Simulation summary

Crystal & Symmetry & System & expt. & Theory & Remark & Result \\
\hline
Fe6 Hf5 Ta1 & Cmmm, no. 65 & - & - & r2SCAN & - & states at the Fermi level per eV per atom of its element (Hf 5d) 0.25; states at the Fermi level per eV per atom of its element (Ta 5d) 0.29; states at the Fermi level per eV per atom of its element (Fe 3d) 0.30 \\
cubic Ca$_{3}$BiN(100)/monoclinic Y$_{2}$Si$_{2}$O$_{7}$(010) interface & - & - & - & r2SCAN+rVV10 & - & work of separation 1.44 J/m²; shortest distance across 2.08 Å; interface dipole 0.17 eV \\
calcite-type GaBO$_{3}$ & R$\bar{3}$c, no. 167 & temperature: 300 & - & r2SCAN & - & lattice thermal conductivity in its best direction at 300 K by the Boltzmann equation in r2SCAN 17.49 W/(m K); mean lattice thermal conductivity with one isotope of each element at 300 K by the Boltzmann equation in r2SCAN 17.45 W/(m K); share of the heat-carrying phonons' scattering that is by four-phonon collisions at 300 K by the Boltzmann equation in r2SCAN 2.9 %; free path beyond which half of the heat is carried at 300 K by the Boltzmann equation in r2SCAN 38.9 nm; lattice thermal conductivity along a at 300 K by the Boltzmann equation in r2SCAN 16.91 W/(m K); lattice thermal conductivity along b at 300 K by the Boltzmann equation in r2SCAN 16.91 W/(m K) \\
In3 Mg2 Rh2 & C2/m, no. 12 & - & - & r2SCAN & - & elastic constant (C46) 8.6 GPa \\
Fe3 Ni2 & P4/mmm, no. 123 & -0.8% uniaxial strain along [100] & unstrained Fe0.6Ni0.4 (alloy, Fm-3m): saturation moment per atom = 1.673 μB (5 K, SQUID magnetometry) & HSE06 & - & net moment 2.08 μB/atom \\
Er2 S4 Zn1 & Pnma, no. 62 & - & - & r2SCAN & - & static permittivity 13.3 \\
monolayer ZrS2 on Rh(100) & - & - & - & r2SCAN+rVV10 with HSE06 band edges & this method failed a lab check: a barrier's change between two contacts, against spectra & electron barrier 0.679 eV; hole barrier 1.307 eV \\
Cs1 O7 P2 Y1 & P2$_{1}$/c, no. 14 & - & - & r2SCAN & - & electron mass (at 3° from [10−1]) 0.49 m_e; electron mass (along b) 0.52 m_e; electron mass (at 4° from [101]) 0.56 m_e \\
Br4 In1 K3 & I4/mmm, no. 139 & - & - & r2SCAN+rVV10 & - & mean electron mass 0.48 m_e \\
F4 Mn1 & I4$_{1}$md, no. 109 & - & - & r2SCAN+U & - & volume 11.4 Å³/atom \\
Ge1 Si3 Ti4 & Cm, no. 8 & - & - & r2SCAN & - & energy of formation -0.75 eV/atom \\
ZrSi$_{2}$ deposited on ZnSe(001) & - & - & - & r2SCAN & - & interface energy -0.46 J/m² \\
Rb4MgF6 & R-3c & - & - & r2SCAN+rVV10 & - & bulk modulus 35 GPa \\
Lu$_{2}$CH$_{2}$ & P$\bar{3}$m1, no. 164 & - & - & r2SCAN & - & band centre from the Fermi level (filled shells, H 1s) -4.71 eV \\
Ca2 O4 Zr1 & Pbam, no. 55 & Zr-site Co & - & r2SCAN with HSE06 band edges & further charges may be stable & transition level above valence band (-2/-3) 5.40 eV \\
Ca1 In2 Mg2 Sr1 & P$\bar{3}$m1, no. 164 & - & - & r2SCAN & - & mean interband ε2 from 800 to 2500 nm 30 \\
Ag1 F5 Mn1 & C2/c, no. 15 & - & - & HSE06 & - & sizes of the largest moments within atomic spheres (Mn) 2.95 μB; sizes of the largest moments within atomic spheres (Ag) 0.32 μB \\
Ag6HgF12 & R-3 & - & - & r2SCAN & - & states at the Fermi level 0.38 per eV per atom \\
N4 Ni1 Ti6 & Cmcm, no. 63 & - & - & r2SCAN & - & theoretical band gap 0.00 eV \\
Y9Al3SO2 & P-3m1 & +1.5% uniaxial strain along [0001] & - & HISS & - & theoretical band gap 0.00 eV \\
Sn3GeSi2 & C2221 & - & - & SCAN & - & energy of formation 0.15 eV/atom \\
FeSi2 & Fm-3m & +1% biaxial strain in the (111) plane, other dimensions held & - & PBEsol & without LO-TO splitting & top optical phonon 313 cm-1 \\
Mg7 Ni1 O8 & P4/mmm, no. 123 & - & - & r2SCAN+U & - & theoretical band gap 3.98 eV \\
As1 Co2 & Amm2, no. 38 & - & - & r2SCAN & - & states at the Fermi level 0.60 per eV per atom \\